We ran r²SCAN on RhYLiAs (F-43m, no. 216) and found that its reciprocal of the direction-averaged inverse hole effective mass is 0.218 m₀.

When TiNiPt2 (I4/mmm) is calculated with r²SCAN, the L* (CIELAB colour) is 82, the CIELAB a* is 0.00, the color parameter b* is -7 and the C* value in CIELAB color space is 7.

We ran HSE06 + SOC on p-type transport in inverse perovskite SnCa3O and found that its Seebeck coefficient α for a doping density of 1e+18/cm³ at 900 K is 36 μV/K, its Seebeck coefficient α for a doping density of 1e+19/cm³ at 900 K is 184 μV/K and its Seebeck coefficient α for a doping density of 1e+20/cm³ at 900 K is 130 μV/K.

We ran HSE06 on K2RbAsBr6 (R3, no. 146) and found that its calculated E_gap is 3.93 eV.

We ran r²SCAN+rVV10 on HoRbSe4 (P4/nbm, no. 125) (remark: 4f levels left out) and found that its calculated E_gap is 0.72 eV.

We ran r²SCAN on amorphous Si52N25C23 at 2.590 g/cm³ (remark: a learned potential made the glass) and found that its static dielectric constant is 11.7.

We ran r²SCAN, against HSE06's band edges on H on Cl's site in La2NHCl2 (Ibam) and found that its donor ionization energy ΔED from the conduction band edge is 2.14 eV and its deepest defect energy level (above the VBM or below the CBM, whichever is closer) is 1.88 eV.

When Mn3RuGaSb5 (P3m1) is calculated with r²SCAN+rVV10, the max. atomic moment is 4.27 μB, the μ_0M_s is 0.39 T, the absolute DOS spin polarization at EF is 0.00 % and the energetic preference for ferromagnetism over the lowest-lying alternative ordering is -6 meV per magnetic atom.

When Al3Zn4Sc2 (Cmce, no. 64) is calculated with r²SCAN, the real part of the relative permittivity at 633 nm is -4.6 and the imaginary dielectric function ε2(633 nm) is 24.

When Al3Au2RhZr3 (P-62m, no. 189) is calculated with r²SCAN, the Vzz(Al) is -1.25 ×10²¹ V/m², the EFG asymmetry (Al) is 0.41, the abs(CQ) for Al is 4.41 MHz and the highest Al NQR frequency is 1.28 MHz.

We ran r²SCAN on Pt3OsTh2Si4 (P-4m2, no. 115) and found that its formation energy is -1.12 eV atom⁻¹.

When NbSe2IBr (P-1, no. 2) is calculated with rev-vdW-DF2 (remark: without LO-TO splitting), the top zone-centre optical mode is 326 cm-1.

When ZnSiSb2 (I-42d) (temperature: 600, bands: hse06, carriers: holes, doping: 19) is calculated with phonons at Γ and the response to a field (r²SCAN+rVV10), the total (electronic + ionic) dielectric constant passed to AMSET is 14.9 and the ħω_po is 27 meV.

When B3 BeTe is calculated with HSE06+D3, the formation energy is -0.45 eV atom⁻¹.

We ran r²SCAN+rVV10 on Bi2Mg (Cmcm, no. 63) and found that its real part of the relative permittivity at 633 nm is -16 and its imaginary dielectric function ε2(633 nm) is 23.

When monolayer WSe2 on Rh(111) is calculated with r²SCAN+rVV10 with HSE06 band edges (remark: this method failed a lab check: a barrier's change between two contacts, against spectra), the n-type Schottky barrier is 0.966 eV and the p-type Schottky barrier is 0.783 eV.

When GeVTe4 (Cmc21, no. 36) is calculated with r²SCAN+rVV10, the abs(CQ) for V is 4.09 MHz and the highest V NQR frequency is 0.867 MHz.

We ran PET-OMat-S+D3(BJ) (machine-learned potential) on SnBe2GeP4 (I-4, no. 82) (-1.5% biaxial strain in the (001) plane, other dimensions held) (remark: without LO-TO splitting) and found that its top zone-centre optical mode is 661 cm-1.

When Ni3FeY4 (I4/mmm, no. 139) is calculated with SevenNet-l3i5 (machine-learned potential), the bulk modulus B is 78 GPa.

We ran r²SCAN+U on SrLa2Mn2O7 (I4mm) and found that its Sr 4d partial density of states at the Fermi level per eV per Sr atom is 0.003, its La 5d partial density of states at the Fermi level per eV per La atom is 0.003, its La 4f partial density of states at the Fermi level per eV per La atom is 0.003, its Mn 3d partial density of states at the Fermi level per eV per Mn atom is 0.20 and its O 2p partial density of states at the Fermi level per eV per O atom is 0.044.

We ran rev-vdW-DF2 on ZrSe2 (R-3m, no. 166) (at 2 GPa) and found that its calculated E_gap is 0.00 eV. When ZrSe2 (P-3m1) at ambient pressure is measured, the band gap is 1.12 eV (single crystal, optical absorption).

We ran r²SCAN on Al7Ag5La (Imm2, no. 44) and found that its density of states at the Fermi level is 0.25 per eV per atom.

We ran HSE06 on Cr3Zn2O8 (P-1, no. 2) and found that its calculated E_gap is 1.93 eV.

We ran HSE06 on Sn2Li2S3 (C2/m, no. 12) and found that its calculated smallest direct gap is 1.05 eV.

When Cr5La5O14 (Pmc21, no. 26) is calculated with r²SCAN+U, the bulk modulus B is 174 GPa.

We ran r²SCAN on fergusonite NbLaO4 (24-1) and found that its surface energy is 1.01 J m⁻².

When CaSc2O4(001) covered by TaRu(101) is calculated with r²SCAN+rVV10 (remark: this method failed a lab check: work of separation), the ideal work of separation (W_sep) is 2.14 J m⁻².

When melt-quenched amorphous Al2O3-HfO2-SiO2-Sc2O3 (molar ratio 20.4:39.5:33.1:7) is calculated with r²SCAN+rVV10 (remark: a learned potential made the glass; this method failed its lab check; its conductivities tend to be low), the harmonic Allen-Feldman heat conductivity at 300 K is 0.810 W/(m·K) and the thermal diffusivity α at 300 K is 0.354 mm²/s.

When SnIn2Te (R3m, no. 160) is calculated with r²SCAN+rVV10, the elastic shear modulus is 14 GPa and the Young's modulus is 38 GPa.

When Mn2Ge (P63/mmc, no. 194) is calculated with PBEsol+DMFT, the largest local d moment surviving at long times in the paramagnet is 2.674 μB and the maximum equal-time d-shell moment is 3.045 μB.

When AuAg8Ca3 (R3m, no. 160) is calculated with r²SCAN, the ε″ (interband, 0.5 eV) is 107, the ε″ (interband, 0.75 eV) is 50, the ε″ (interband, 1 eV) is 29, the ε″ (interband, 1.25 eV) is 18, the ε″ (interband, 1.5 eV) is 10 and the ε″ (interband, 2 eV) is 6.6.

When V_Nb migration in W5Nb11 (Pm-3m, no. 221) (path: the easiest) is calculated with r²SCAN on a learned potential's paths, the E_mig is 1.52 eV.